Computed values

crystal; symmetry; case; theory; result; measured
Cu2K2S4Th; C2/m, No. 12; -; HSE06; calculated electronic band gap 1.9 eV; band gap 2.17 eV (optical measurement)
InRh3Se2Tl; R-3m, No. 166; temperature: 300; PET-OMAD, anharmonic (SCPH) (on a structure that the potential relaxed and DFT didn't); "minimum static SCPH frequency in the supercell at 300 K with a machine-learning interatomic potential 38 cm⁻¹; static frequency of the softest cell-doubling mode at 300 K (SCPH, machine-learned potential) 39 cm⁻¹; σ^A(300 K) from SCPH using an ML potential 0.24; vibrational free energy at 300 K from SCPH with a machine-learned potential -40.0 meV/atom; onset temperature of phonon stability (SCPH, ML potential) 0.0 K"; -